monoclinic K₂V₄O₁₁ (C2/m, monoclinic), no spin / r2SCAN+U / V/N 23 Å³/atom
cubic ZrMo (Pm3̄m, cubic) / PBE / V/N 19 Å³/atom
Li3NbO4 (Cmcm) / r2SCAN / V/N 12 Å³/atom [experiment: Li3NbO4 (C2/m): volume 9.48 Å³/atom (300 K, diffraction)]
zinc-blende magnesium selenide / PBEsol / V/N 26 Å³/atom
cubic Lu₁₀Mn₁₂AlC₁₈ (I4̄3m, cubic) / r2SCAN / V/N 12 Å³/atom
tetragonal cadmium oxide (CdO) (P4₂/mnm, tetragonal) / r2SCAN / V/N 17 Å³/atom [experiment: CdO (Fm-3m): volume 12.95 Å³/atom (diffraction)]
hexagonal Tl₃TaO₄ (P6₃/m, hexagonal) / r2SCAN / V/N 25 Å³/atom
CsCoTi2O6 (C2/m) / r2SCAN+rVV10 / V/N 14 Å³/atom
rhombohedral WMoC (R3m, rhombohedral) / SevenNet-l3i5 (machine-learned potential) / V/N 13 Å³/atom
tetragonal SrMnNiAs₂ (P4/nmm, tetragonal) / r2SCAN / V/N 20 Å³/atom
Ta4CPS (R-3m) / r2SCAN+rVV10 / V/N 16 Å³/atom
cubic lithium antimonide (Li₃Sb) (Fm3̄m, cubic), +0.5% uniaxial strain along [111] / PET-MAD-S 1.6 (machine-learned potential) / V/N 18 Å³/atom [experiment: unstrained Li3Sb (Fm-3m): volume 17.75 Å³/atom (diffraction)]
orthorhombic barium digermanide (BaGe₂) (Cmmm, orthorhombic) / r2SCAN / V/N 29 Å³/atom [experiment: BaGe2 (I41/amd): volume 27.76 Å³/atom (diffraction)]
tetragonal ScRu₂Al₂ (I4/mmm, tetragonal) / PBEsol / V/N 15 Å³/atom
orthorhombic Li₇NBr₄ (Immm, orthorhombic) / r2SCAN+rVV10 / V/N 18 Å³/atom
Mg2CdAs2 (Pm) / r2SCAN+rVV10 / V/N 22 Å³/atom
trigonal ordered Ba₁.₅Sr₀.₅As (P3̄m1, trigonal) / r2SCAN / V/N 52 Å³/atom
GaBAsSb (R3m), +0.8% biaxial strain in the (0001) plane / MACE-MPA-0 (machine-learned potential) / V/N 21 Å³/atom
Li2CuAl (R-3m) / r2SCAN+rVV10 / V/N 14 Å³/atom
B2 cobalt aluminide, at 6 GPa / PET-OMAD-S (machine-learned potential) / V/N 11 Å³/atom
VNb3N4 (P-6m2) / PBEsol / V/N 10 Å³/atom
rock-salt magnesium sulfide (Fm3̄m, cubic) / revPBE+D3(BJ) / V/N 17 Å³/atom [experiment: volume 17.61 Å³/atom (diffraction)]
orthorhombic gallium (Ga) (Imma, orthorhombic) / r2SCAN / V/N 19 Å³/atom [experiment: Ga (Cmcm): volume 18.63 Å³/atom (220 K, diffraction)]
zinc-blende cadmium telluride / PBE / V/N 37 Å³/atom [experiment: volume 34.01 Å³/atom (diffraction)]
monoclinic Sc₄OsCl₄ (C2/c, monoclinic) / r2SCAN / V/N 22 Å³/atom
AgTiS2 (P-3m1) / RPBE / V/N 18 Å³/atom
rock-salt PbSe (Fm-3m) / LDA / V/N 27 Å³/atom [experiment: volume 28.67 Å³/atom (298 K, diffraction)]
trigonal Li₂BaW₂O₈ (P321, trigonal) / r2SCAN / V/N 17 Å³/atom
B3N2P (I-4m2) / PBE / V/N 8 Å³/atom
rhombohedral CoPtSi₄ (R3̄m, rhombohedral) / PBE / V/N 15 Å³/atom
MgZnTe2 (P-4m2), -3% biaxial strain in the (001) plane / PBE / V/N 31 Å³/atom
W2IrCu (Pmm2) / r2SCAN+D3(BJ)-ATM / V/N 14 Å³/atom